| crystal | space group | case | expt. | functional | average volume per atom [Å³/atom] |
|---|---|---|---|---|---|
| zinc-blende ZnO | - | +2.4% [110] uniaxial strain | unstrained ZnO (P63mc): volume 11.80 Å³/atom (diffraction) | Tersoff (force field) | 11.8 |
| fcc silver | - | - | volume 17.05 Å³/atom (293 K, diffraction) | DFT (LDA) | 16.2 |
| C5H10O3Se2 | P1 | - | - | r²SCAN+D4 | 10.4 |
| B$_4$SbP$_3$ | P-43m | - | - | DFT (LDA) | 12.7 |
| Na$_3$Nb$_3$O$_6$(BO$_3$)$_2$ | Pc | - | - | DFT-r2SCAN | 11.8 |
| CaAuSi (calcium gold silicide) | Imm2 | - | - | DFT-PBE | 20.4 |
| VCoSi (vanadium cobalt silicide) | F-43m | - | VCoSi (Pnma): volume 12.23 Å³/atom (293 K, diffraction) | PET-OMAD-S (machine-learned potential) | 12.9 |
| BeCdZnTe$_3$ (beryllium cadmium zinc telluride) | P3m1 | - | - | DFT-r2SCAN | 28.5 |